DFT results

r²SCAN run on Zn₃(PO₄)₂·4H₂O (space group P1̄) finished: field gradient Vzz (P) = 1.22 ×10²¹ V/m², field gradient's asymmetry (P) = 0.59
SCAN run on Ti2C (space group P42/mnm), on the lattice of Zr2C finished: density of states within about 0.2 eV of the Fermi level = 0.862 states/eV per atom
r²SCAN run on Tl₂CaP₂O₆ (space group R3̄m) finished: electron mass (in the ab plane) = 0.80 m_e, electron mass (along c) = 0.58 m_e
r²SCAN run on Ba2Pt4GaSn3 (space group P-4m2) finished: volume = 23.6 Å³/atom
r2SCAN+rVV10 and r2SCAN run on BaAgSb (space group P-6m2) finished: largest shear thickness coupling k2 = 0.0 %, largest clamped film e31f = 0.01 C/m², largest harvesting figure = 0 GPa
HSE run on Ni(OH)₂ (nickel dihydroxide) (space group Cm) finished: sizes of the largest moments within atomic spheres (Ni) = 1.71 μB; vs experiment: Ni(OH)2 (beta, brucite type, P-3m1): ordered moment 2 μB (powder, for Ni, neutron diffraction)
r²SCAN run on Zr₂Ti₃Ge₄(021) surface (space group Pnma) finished: work function = 4.01 eV
r²SCAN run on Cu₃GaAl₂Se₆ (space group C2) (remark: signs depend on the cell's orientation) finished: piezoelectric strain coefficient (d14) = 0.5 pC/N, piezoelectric strain coefficient (d16) = -0.7 pC/N, piezoelectric strain coefficient (d21) = -0.1 pC/N, piezoelectric strain coefficient (d22) = 0.0 pC/N, piezoelectric strain coefficient (d23) = 0.1 pC/N, piezoelectric strain coefficient (d25) = 0.5 pC/N